[BEEF-vdW] rocksalt gallium(III) nitride, under uniaxial strain of +1% in the [001] direction: volume = 10 Å³/atom; vs measured: unstrained GaN (P63mc): volume 11.52 Å³/atom (diffraction)
[GGA-PBEsol] IrSrGe2 (No. 166), biaxial ε_∥ = +0.75%, (0001) plane: volume = 21 Å³/atom
[r2SCAN+rVV10] LiBiNpS4 (Imma): field gradient Vzz (Li) = 0.008 ×10²¹ V/m², field gradient's asymmetry (Li) = 0.02, quadrupole coupling size (Li) = 0.0073 MHz, highest NQR line (Li) = 0.0037 MHz, field gradient Vzz (Bi) = 7.19 ×10²¹ V/m², field gradient's asymmetry (Bi) = 0.99
[r2SCAN meta-GGA] Sn5Ca (No. 65): states at Fermi level with spin-orbit coupling = 0.46 per eV per atom
[GGA-PBEsol] Ni2FeMn3 (No. 123) (remark: doubtful: it relaxed to a cell whose proportions differ from the given one's by over 8%): net magnetic moment = 2.0 μB/atom
[r2SCAN meta-GGA] LaHTe2 (No. 11): mean electron effective mass = 0.95 m_e
[PET-OMAD-S (machine-learned potential)] In2CuAgSe4 (No. 82), [001]–[100] shear strain: +4.5% (remark: without LO-TO splitting): highest zone-center phonon frequency = 207 cm-1
[r2SCAN meta-GGA] Co23B6(100) surface (No. 225), top layer a half layer of Co, then B: tensile surface stress averaged over directions = 1.0 N/m
[r2SCAN meta-GGA] PdPt4S8 (R-3m), at 600 K: median speed (heat carriers along the best direction) = 2.0 km/s, median lifetime (heat carriers along the best direction) = 2.0 ps
[r2SCAN meta-GGA] Be2MgSe3 (No. 9) (remark: signs depend on the cell's orientation): Pockels coefficient (r33) = -0.75 pm/V, Pockels coefficient (r11) = 0.28 pm/V, Pockels coefficient (r21) = -0.22 pm/V, Pockels coefficient (r62) = -0.19 pm/V, Pockels coefficient (r42) = 0.11 pm/V, Pockels coefficient (r51) = 0.10 pm/V
[sX-LDA] ZGP (ZnGeP2) (No. 39): onset of strong absorption (10 per μm) = 2.265 eV, reflectance at 589 nm = 35.08 %, refractive index at 589 nm = 3.865, extinction coefficient at 589 nm = 0.383, refractive index at 193 nm = 1.788, extinction coefficient at 193 nm = 2.638; vs measured: ZnGeP2 (chalcopyrite, I-42d): refractive index 3.09
[r2SCAN+U+rVV10] TiInRb2Br6 (No. 14): formation energy = -1.5 eV/atom
[r2SCAN+U+rVV10] MnBa2Cl6 (No. 14): quadrupole coupling size (Mn) = 18.2 MHz, highest NQR line (Mn) = 4.99 MHz
[r2SCAN+rVV10] Sn3Pb2CaSe6 (No. 12), tin-119 Mössbauer spectra: mean isomer shift against CaSnO3 or SnO2 = 3.85 mm/s
[r2SCAN meta-GGA] Y2SrSe4 (No. 62): r2SCAN gap without the coupling = 1.81 eV
[r2SCAN+U+rVV10] MnRb2I4 (No. 11): field gradient Vzz (Mn) = 0.59 ×10²¹ V/m², field gradient's asymmetry (Mn) = 0.95, quadrupole coupling size (Mn) = 4.68 MHz, highest NQR line (Mn) = 1.25 MHz
[HSE06+D3] Ag2InAlSe4 (I-4): calculated least direct gap = 1.70 eV, calculated band gap with spin-orbit coupling = 1.64 eV, density = 5.53 g/cm³, energy above competing phases = 0 meV/atom
[r2SCAN+rVV10] La6PTe5 (C2/m): shear modulus = 29.7 GPa, Young's modulus = 76.7 GPa, Poisson ratio = 0.29, density = 6.35 g/cm³, hydrostatic bulk modulus = 60.8 GPa, universal anisotropy index = 2.8
[r2SCAN meta-GGA] zirconium oxyphosphate (Zr2O(PO4)2) (No. 64), 300 K: cubic forces at classical thermal displacements percent of harmonic = 12, four phonon percent of heat carrying phonons scattering = 18, tunnelling percent of conductivity = 11
[r2SCAN+U shifted to the HSE06 gap] MnHgTeO6 (No. 149): refractive index at long wavelengths = 2.24, electronic permittivity = 5.02, refractive index at 589 nm = 2.35, birefringence at long wavelengths = 0.123, birefringence at 589 nm = 0.146, Abbe number = 14
[r2SCAN meta-GGA] LaMn2Si2 (I4/mmm): interband ε2 (3 eV) = 14, interband ε2 (5 eV) = 10
[r2SCAN+rVV10] K2PuO2Cl4 (C2/m): net magnetic moment = 0.2 μB/atom
[PET-OMat-S (machine-learned potential)] Ir2V3 (No. 123): shear modulus (Hill average) = 101.5 GPa, Young's modulus (Hill average) = 267.8 GPa, elastic constant C11 = 415.0 GPa, elastic constant C12 = 135.8 GPa, elastic constant C13 = 196.1 GPa, elastic constant C33 = 327.8 GPa
[r2SCAN meta-GGA] ZnMgCaF6 (No. 163), 300 K: cubic forces at classical thermal displacements percent of harmonic = 22, four phonon percent of heat carrying phonons scattering = 8, tunnelling percent of conductivity = 11
[HSE06 hybrid DFT] CeLiTe2 (No. 166): calculated band gap = 1.7 eV
[r2SCAN meta-GGA] NbRh5Si (P4/mmm): field gradient Vzz (Nb) = -2.12 ×10²¹ V/m², field gradient's asymmetry (Nb) = 0.00, quadrupole coupling size (Nb) = 16.4 MHz, highest NQR line (Nb) = 2.73 MHz, field gradient Vzz (Si) = 0.98 ×10²¹ V/m², field gradient's asymmetry (Si) = 0.00
[r2SCAN+rVV10] cubic GaAs(110) deposited on rhombohedral RbLaO2(10-14): work of separation = 0.58 J/m², shortest distance across = 1.84 Å, interface dipole = 2.04 eV
[DFT-LDA] Zn5FeSc6 (No. 71): density of states within about 0.4 eV of the Fermi level = 0.741 states/eV per atom
[r2SCAN meta-GGA] Ni2AuSn4 (R-3m), (0001) surface, ending in Sn over Ni: work function = 4.1 eV
[r2SCAN meta-GGA] Ni in place of Ti at the interface of C54-TiSi2(311) on Si(111), 1.3×10¹⁴ per cm² (remark: another sort of site lies lower; an idealized interface; this method failed its lab check): electron barrier = 0.32 eV, hole barrier = 0.46 eV
[HSE06 hybrid DFT] PdGd (No. 63): lattice constant a = 3.783 Å, lattice constant b = 10.524 Å, lattice constant c = 4.650 Å; vs measured: a = 3.736, b = 10.55, c = 4.548 Å (diffraction, on the paper's own axes)
[r2SCAN with HSE06 band edges] barium orthoarsenate (Ba3(AsO4)2) (No. 166), N_{O}, 18h position, fractional coordinates 0.16, 0.84, 0.57, optimal growth conditions for forming this defect: formation energy with Fermi level at valence band top (charge +1) = 1.67 eV, formation energy with Fermi level at valence band top (charge 0) = 3.06 eV, formation energy with Fermi level at valence band top (charge -1) = 5.88 eV